compound, symmetry, case, functional, calculated band gap [eV], observed
K₃CeBi₂Se₆, C2/m, -, HSE, 2.68, -
Ca₂TaIr₄Si₃, P4̄m2, -, MS-B86bl, 0.00, -
Ag₂Mo₃O₉(SeO₃), P2₁/c, -, r²SCAN, 1.73, -
AgIn₅S₈, C2, -, HSE, 1.60, "AgIn5S8 (alloy, Fd-3m): band gap 1.84 eV (ellipsometry)"
CaSbS₂F, P4/nmm, -, HSE, 0.24, -
CuHTe, P1̄, -, HSE, 0.00, -
Al₅InP₂As₃Sb, Pmm2, -, GGA-PBEsol, 0.76, -
ordered Sn₀.₁₂₅Si₀.₈₇₅, Cm, -, HSE, 0.83, -
27R-SiC, -, "+3% uniaxial strain along [1-100], other dimensions held", HSE, 2.74, "unstrained SiC (6H, P63mc): band gap 3.0 eV (298 K)"
TaPt₂S₃Te₂Se, Cm, -, r2SCAN+D3(BJ), 0.00, -
K₂Ge(IO₃)₆, R3̄, -, r²SCAN, 3.66, -
Al₃AsP₂, I4̄m2, -, HSE, 2.16, -